According to r²SCAN+rVV10, K₂Ba₄C₁₂H₇ in P-3m1, #164 has a volume of 15.0 Å³/atom.

According to r²SCAN+rVV10, Rb₃PtO₂ (rubidium platinum oxide) in Pnnm, #58 has an energy above hull of 0.0 meV/atom, a cohesive energy of 3.45 eV/atom, a density of 5.48 g/cm³ and a formation energy with spin-orbit coupling of -1.059 eV/atom.

According to HSE06, NaC₃O₃N₃H₃Cl in P6₃/mmc, #194 has a calculated band gap of 5.72 eV.

At the r²SCAN level, Ca6Cu16N in Im-3m shows a formation energy of -0.21 eV/atom.

At the r²SCAN+U level, SrMg14MnO16 in Pmmm shows an electron effective mass of 0.36 m_e.

According to r²SCAN, KBa₂AgBr₆ (potassium barium silver bromide) in R3, #146 has a volume of 38.4 Å³/atom.

At the r²SCAN+U level, La4Co3O9 in Pnma shows an electrons per atom (filled shells, La 5d) of 1.2, a band centre from the valence band top (filled shells, La 5d) of -3.61 eV, an electrons per atom (filled shells, La 4f) of 0.2, a band centre from the valence band top (filled shells, La 4f) of -2.65 eV, an electrons per atom (filled shells, Co 3d) of 7.2 and a band centre from the valence band top (filled shells, Co 3d) of -2.89 eV.

According to r²SCAN, YbAs (ytterbium arsenide) in Fm-3m, #225 has a log moment slope with log volume of -0.30 and a hydrostatic bulk modulus of 66.1 GPa. As measured, it has a bulk modulus of 85 GPa (295 K, synchrotron powder X-ray diffraction under pressure).

According to r²SCAN, La₂RuAuC (lanthanum ruthenium gold carbide) in P4/mmm, #123 has an electrons per atom (filled shells, La 5d) of 2.0, a band centre from the Fermi level (filled shells, La 5d) of -2.43 eV, an electrons per atom (filled shells, La 4f) of 0.2, a band centre from the Fermi level (filled shells, La 4f) of -1.97 eV, an electrons per atom (filled shells, Ru 4d) of 7.1 and a band centre from the Fermi level (filled shells, Ru 4d) of -2.14 eV.

According to r²SCAN+rVV10, ordered Cs₀.₅Na₀.₅MgAs in P4mm, #99 has an energy above hull of 42 meV/atom, a cohesive energy of 2.72 eV/atom and a density of 3.43 g/cm³.

At the Boltzmann equation in the hybrid HSE06 level, Sr₂Mn₂O₅ (strontium manganese oxide) in Pbam, #55 shows a share of the lattice thermal conductivity that is tunnelling between modes at 300 K by the Boltzmann equation in HSE06 of 9.03 % and a mean width of the phonons, as a share of their frequency, in HSE06 at 300 K of 2.2 %.

According to r²SCAN, TaMoN (tantalum molybdenum nitride) in P4/nmm, #129 has a mean Bader basin volume (Ta) of 11.8 Å³, a mean Bader basin volume (Mo) of 15.0 Å³ and a mean Bader basin volume (N) of 10.2 Å³.

According to r²SCAN, langbeinite-type Cs₂Ca₂Be₃F₁₂ has a gap slope with pressure of 150 meV/GPa, a calculated gap slope with log volume of -4.45 eV, a calculated least direct gap slope with log volume of -4.47 eV and a hydrostatic bulk modulus of 29.6 GPa.

At the EAM (force field) level, the (110) surface of Ta2Ni3 in P4/nmm (4.4 Å film) shows a surface energy of 1.97 J/m2.

According to r²SCAN, Ba3 Mg1 Nb1 O9 Ta1 in P3m1, #156 has a gap slope with pressure of 8.5 meV/GPa, a calculated gap slope with log volume of -1.22 eV and a hydrostatic bulk modulus of 144 GPa.

At the HSE06 level, Pm on Cd's site in CdZnSe2 in Pmn21 (remark: 4f levels left out) shows a transition level above valence band (+1/0) of 1.83 eV and a transition level below conduction band (+1/0) of 0.02 eV.